First-principles data

Formula, Symmetry, System, Method, Volume [Å³ per atom], observed
CrZrV₂O₆, "Ibca, #73", -, DFT-r2SCAN, 11.0, -
ordered Sr₀.₇₅Ca₀.₂₅Sn₃, "P4/mmm, #123", -, DFT-r2SCAN, 28.0, -
Ba2LaTaO6, I4/m, -, SCAN+rVV10, 16.0, -
Bi₁₀Mo₃O₂₄, "C2, #5", -, DFT-r2SCAN, 15.8, -
Na₂W₂O₇, "Cmce, #64", -, r2SCANh, 14.3, volume = 14.36 Å³/atom (diffraction)
HfPdZn, "Cmcm, #63", -, DFT-r2SCAN, 16.9, -
AlAu₂Cu₉, "P-3m1, #164", -, EAM (force field), 13.2, -
GdSbI₆, "C2, #5", -, r2SCAN+rVV10, 42.5, -
RbAg2MoBr8, P-1, -, r2SCAN+U+rVV10, 28.9, -
ordered Cd₀.₂₅Zn₀.₇₅Se, "P-43m, #215", -, r2SCAN+rVV10, 23.8, -
ordered Rb₁.₅K₀.₅AgAs, "Pm, #6", -, r2SCAN+rVV10, 31.3, -
TiRhP, "Pnma, #62", -, HSEsol, 13.2, -
ordered Hf₁.₅Ti₀.₅CS, "P-3m1, #164", +1.2% biaxial strain in the (0001) plane, DFT-PBEsol, 14.1, -
CsRhSe₂, "R3m, #160", -, DFT-PBEsol, 24.7, -
Sc₂Ru₅Si₃, "Cmc2₁, #36", -, DFT-r2SCAN, 14.6, -
PdPtS₂, "Pmmm, #47", -, DFT-r2SCAN, 18.8, -
Sc₃NSe, "Cmcm, #63", -, DFT-r2SCAN, 16.3, -
RbGa₃, "I-4m2, #119", -, DFT-r2SCAN, 24.7, -
LaTeF, P63/mmc, -, AM05, 23.7, -
C₅H₈N₂O₅, "P-1, #2", -, r2SCAN+rVV10, 8.4, "volume = 8.94 Å³/atom (294 K, diffraction)"
TaMnGe, Pnma, -, DFT-r2SCAN, 14.7, -
BaOsIrB2, I-4m2, -, DFT-r2SCAN, 18.1, -
Hf₂AlSi, "Amm2, #38", -, DFT-r2SCAN, 18.0, -
Mg2ZnBN3, I4/mmm, -, DFT-PBEsol, 10.5, -
SrZn₂F₆, "C2/m, #12", -, DFT-r2SCAN, 14.6, -
KAgTcBr₆, "P-31c, #163", -, r2SCAN+rVV10, 31.7, -
Ag₂CoPdF₆, "P-1, #2", -, r2SCAN+U, 13.2, -
MnH10As4O16, P-1, -, r2SCAN+U+rVV10, 10.5, -
ScGa₃Se₄Te₂, "C2, #5", -, DFT-r2SCAN, 25.7, -
LuHg₂, "P6/mmm, #191", -, DFT-r2SCAN, 22.8, -
Nd₂(SO₄)₃, "C2/c, #15", -, DFT-r2SCAN, 14.1, volume = 13.85 Å³/atom (diffraction)
Sr₂RhPd₄Sn₃, "P-4m2, #115", -, DFT-r2SCAN, 22.0, -